Experiment gives FeGe (P213) a volume of 12.89 Å³/atom (diffraction), a bulk modulus of 130 GPa (cubic B20, 295 K, high-pressure synchrotron powder diffraction) and a heat capacity of 51.7 J/(mol K) (cubic B20, single crystal, 298 K, heat-pulse calorimetry). Calculations on B20 FeGe with DFT (r2SCAN) yield a V(300 K) of 13.42 Å3/atom, a mass density at 300 K of 7.95 g/cm³, a static bulk modulus of 106 GPa, a B(0 K) of 104 GPa, a B(300 K) of 100 GPa and an isobaric heat capacity at 300 K of 48.8 J/(mol K).
With PBEsol+DMFT, we obtain for W2Mo2CrN5 (No. 156) (P3m1 chemical order, 14% hetero-pairs) an electronic heat capacity coefficient of 32.70 mJ/(mol K²).
With DFT (r2SCAN), we obtain for BaPd2In9 (No. 191) an E_hull of 77 meV per atom, a crystal binding energy relative to isolated atoms of 3.04 eV per atom, a total DOS at the Fermi energy of 0.39 per eV per atom, a Sommerfeld parameter γ from the bare DOS at EF of 11.2 mJ/(mol K²) and a ρ_calc of 7.47 g/cm³.
Calculations on Ba3Ag3Ga8 (Immm) with DFT (r2SCAN) yield an E_hull of 83 meV per atom, a crystal binding energy relative to isolated atoms of 3.03 eV per atom, a total DOS at the Fermi energy of 0.40 per eV per atom, a Sommerfeld parameter γ from the bare DOS at EF of 13.2 mJ/(mol K²) and a ρ_calc of 6.70 g/cm³.